First-principles data

Bi on Al's site in amorphous HfAl2O5 (mean over sites) was studied in DFT-HSE06 (remark: this method missed its lab check; a learned potential made the glass), where its vertical trap level above the valence band edge for q = 0 → +1 equals 0.35 eV, its vertical charge transition level below the CBM, charge 0 to +1 equals 5.38 eV, its vertical trap level above the valence band edge for q = -1 → 0 equals 2.84 eV and its vertical charge transition level below the CBM, charge -1 to 0 equals 2.89 eV.

The (0 1 1) surface of LiYAlB6 (Pmma) was studied in DFT-r2SCAN, where its γ_surf equals 1.9 J/m^2.

CoSbS (Pbca) was studied in r2SCAN with HSE06 band edges, where its p-type limit of EF − EV equals -0.34 eV and its depth of the n-type pinning level below EC equals -0.38 eV.

CoPd3O6 (Cmmm) was studied in r2SCAN+U, where its AFM ordering temperature (TN) equals 25 K, its mean-field transition temperature TMF equals 39 K, its θCW equals -33 K, its energy width of the spin-wave spectrum equals 7.5 meV, its highest magnon speed equals 3.0 km/s and its min. magnon speed equals 2.2 km/s.

BaCa4Mg (Pmma) was studied in DFT-r2SCAN, where its ρλ along the worst axis equals 70.8 ×10⁻¹⁶ Ω m² and its spin polarisation of the current equals -21 %.

Within PET-OMat-S (machine-learned potential), Pd4S (P-421c) (+3.6% uniaxial strain along [100]) is found to have a wavenumber of the lowest-lying optical phonon at the Brillouin zone centre (negative if imaginary) of 45.25 cm^-1.

monoclinic benzene (C6H6) (P21/c) was studied in PET-OMAD-S+D3(BJ) (machine-learned potential), where its average volume per atom equals 9 Å3/atom. When it is measured, the volume is 8.51 Å³/atom (296 K, diffraction).

Within DFT-r2SCAN, La5InGe2 (I4/mcm) is found to have a Fermi-level density of states of 0.82 per eV per atom.